Computed values

| Crystal | Symmetry | Functional | Bulk modulus [GPa] | experimental value |
|---|---|---|---|---|
| rubidium uranate | No. 139 | DFT-r2SCAN | 59 | - |
| K3YF6 | P21/c | DFT-r2SCAN | 34 | - |
| normal spinel zinc ferrite | - | RPBE | 143 | bulk modulus = 174 GPa (powder, synchrotron X-ray diffraction in He or Ne) |
| Cs8Ga11Cl | No. 167 | DFT-r2SCAN | 14 | - |
| Ge5Se6 | C2/m | DFT-r2SCAN | 38 | - |
| Magnéli phase V6O11 | - | r2SCAN+U+rVV10 | 205 | - |
| Co4Al5Si | No. 156 | DFT-r2SCAN | 153 | - |
| La6P3TeS2 | No. 12 | r2SCAN+rVV10 | 76 | - |